Calculations on C12H17Cl2N2O3Re (space group #1) with r2SCAN+rVV10 yield a distance to the next valence band of 0.01 eV.

With r2SCAN+rVV10, we obtain for the NbN(100)/1L PtSe2 contact a unrelaxed work of separation of 1.634 J/m², a spacing of 2.651 Å, a work function of the contact of 3.199 eV and a change of vacuum level on adding the sheet of 1.503 eV.

Calculations on CuFeSe2 (space group #111) (T/K = 300) with r2SCAN yield a median free path (heat carriers) of 79 nm, a median speed (heat carriers) of 1.9 km/s and a median lifetime (heat carriers) of 40 ps.

Calculations on the Ru(0001)/Ca-terminated CaZrO3(010) (orthorhombic perovskite structure) interface with r2SCAN+rVV10 (remark: this method failed a lab check: a work of adhesion's change between two substrates) yield a work of separation of 1.20 J/m², a work of adhesion (at most twice the metal's surface energy) of 1.20 J/m² and a contact angle of 129 degrees.

Calculations on LaRhAuSn2 (space group #129) with r2SCAN yield a states at the Fermi level per eV per atom of its element (La 5d) of 0.70, a states at the Fermi level per eV per atom of its element (La 4f) of 0.10, a states at the Fermi level per eV per atom of its element (Rh 4d) of 0.46, a states at the Fermi level per eV per atom of its element (Au 5d) of 0.087, a states at the Fermi level per eV per atom of its element (Sn 5s) of 0.031 and a states at the Fermi level per eV per atom of its element (Sn 5p) of 0.40.

Calculations on Ni5RuAl6 (space group #65) with r2SCAN yield an absorption of a small sphere in water (400 to 700 nm) of 22 μm²/μm³ and an absorption of a small sphere in water (700 to 1350 nm) of 7.8 μm²/μm³.

Calculations on MgZn2As2 (space group #164) with r2SCAN yield a rms displacement at 298 K (Mg, c) of 0.128 Å, a rms displacement at 298 K (Mg, perpendicular to c) of 0.133 Å, a rms displacement at 298 K (Zn, c) of 0.123 Å, a rms displacement at 298 K (Zn, perpendicular to c) of 0.107 Å, a rms displacement at 298 K (As, c) of 0.100 Å and a rms displacement at 298 K (As, perpendicular to c) of 0.094 Å.

With r2SCAN+rVV10, we obtain for Ba2IrIn (space group #8) a calculated band gap with spin-orbit coupling of 0.00 eV.

With r2SCAN+rVV10 with HSE06 band edges, we obtain for S vacancy in 3R-MoSeS (space group R3m) a unpaired electrons (charge 0) of 0.00, a unpaired electrons (charge -1) of 1 and a unpaired electrons (charge -2) of 2.

Calculations on BiSc4Te3 (space group #139) with r2SCAN+rVV10 yield a density of 6.27 g/cm³, an energy above competing phases of 60 meV/atom, a cohesive energy of 4.55 eV/atom and a states at Fermi level of 0.62 per eV per atom.

Calculations on AlSiCN (space group #26) (carriers: holes) with HSE06 with spin-orbit coupling where it matters, averaged at 300 K yield a mean hole mass in HSE06 of 0.84 mₑ.

With r2SCAN, we obtain for BaRu2O6 (space group #55) a mean spins with what they induce (Ru) of 2.24 μB.

With r2SCANh, we obtain for LiNiSnO4 (space group #74) a calculated least direct gap of 1.83 eV, a density of 5.43 g/cm³ and an energy above competing phases of 42 meV/atom.

Calculations on KIn(TeO3)2 (space group #62) (T/K = 300) with r2SCAN yield a cubic forces at classical thermal displacements percent of harmonic of 17, a four phonon percent of heat carrying phonons scattering of 21 and a tunnelling percent of conductivity of 25.

With r2SCAN, we obtain for Hf2Ta2Ni4ZnSn3 (space group #111) a bulk modulus of 152 GPa.

Calculations on GaAl2N2P (space group #119) with MS1 yield a volume of 13.7 Å³ per atom.

Calculations on Sr2Mg3 (space group #43) with r2SCAN yield a width of hyperbolic range of 0.00 eV and a mean interband ε2 from 800 to 2500 nm of 34.

With r2SCAN+U, we obtain for SrMn3O(PO4)3 (space group #11) a mean Bader basin volume (Sr) of 16.6 Å³, a mean Bader basin volume (Mn) of 8.4 Å³, a mean Bader basin volume (P) of 2.8 Å³ and a mean Bader basin volume (O) of 14.6 Å³.

Calculations on V2WRh9 (space group #166) with r2SCAN yield a states at the Fermi level per eV per atom of its element (V 3d) of 0.47, a states at the Fermi level per eV per atom of its element (W 5d) of 0.25 and a states at the Fermi level per eV per atom of its element (Rh 4d) of 0.57.

With r2SCAN, we obtain for BaTl2W2O8 (space group #166) a volume of 18.2 Å³ per atom.

With r2SCAN, we obtain for Na14Zn2S9 (space group #147) a mean Bader charge (Na) of 0.84 e, a mean Bader charge (Zn) of 0.91 e and a mean Bader charge (S) of -1.50 e.

Calculations on FeScO3 (space group #194) with r2SCAN+U (remark: without LO-TO splitting) yield a highest zone-center phonon of 677 cm⁻¹.

Calculations on Sr10O(PO4)6 (space group #143) with a hybrid's calculation of manganese's light (HSE06 ΔSCF on r2SCAN+U's structure, scaled to measurement) yield an energy of Mn²⁺'s emission of 2.288 eV.

Calculations on a H interstitial (H_i) in Cu2Ga2TeS3 (space group #5) with r2SCAN with HSE06 band edges (remark: further charges may be stable) yield a transition level above valence band (+1/-1) of 0.98 eV and a transition level below conduction band (+1/-1) of 0.79 eV.